{"formula": "Mg4ZrPt15", "sg": "No. 123", "xc": "DFT-r2SCAN", "reflectance (450 nm) [%]": 63, "reflectance (550 nm) [%]": 65, "reflectance (633 nm) [%]": 59, "reflectance (650 nm) [%]": 57}
{"formula": "LiSnAsF6", "sg": "No. 143", "xc": "DFT-HSE06", "computed least direct gap [eV]": 5.35, "computed band gap with spin-orbit coupling [eV]": 5.17, "computed least direct gap with spin-orbit coupling [eV]": 5.33}
{"formula": "Ac2PtZn3", "sg": "No. 25", "xc": "DFT-r2SCAN", "volume [Å³ per atom]": 25}
{"formula": "langasite-type Sr3Fe3SbSi2O14", "xc": "DFT-HSE06", "sizes of the largest moments within atomic spheres (Fe) [μB]": 3.87, "sizes of the largest moments within atomic spheres (O) [μB]": 0.16, "observed": "ordered moment = 4.31 μB (for Fe, 1.8 K, neutron powder diffraction)"}
{"formula": "Sr2HfZrO6", "sg": "No. 8", "xc": "r2SCAN+D3(BJ)-ATM", "volume [Å³ per atom]": 15}
{"formula": "Cs3RbCu2P2", "sg": "No. 6", "xc": "r2SCAN+rVV10", "mean electron effective mass [electron masses]": 0.40}
{"formula": "BiMnInO6", "sg": "No. 163", "xc": "r2SCAN+U", "electrons per atom (filled shells, Bi 6s)": 1.0, "band centre from the valence band top (filled shells, Bi 6s) [eV]": -8.81, "electrons per atom (filled shells, Bi 6p)": 1.1, "band centre from the valence band top (filled shells, Bi 6p) [eV]": -4.06, "electrons per atom (filled shells, Mn 3d)": 4.8, "band centre from the valence band top (filled shells, Mn 3d) [eV]": -3.74}
{"formula": "C12H2AgCl2N4", "sg": "No. 13", "xc": "r2SCAN+rVV10", "bulk modulus [GPa]": 27}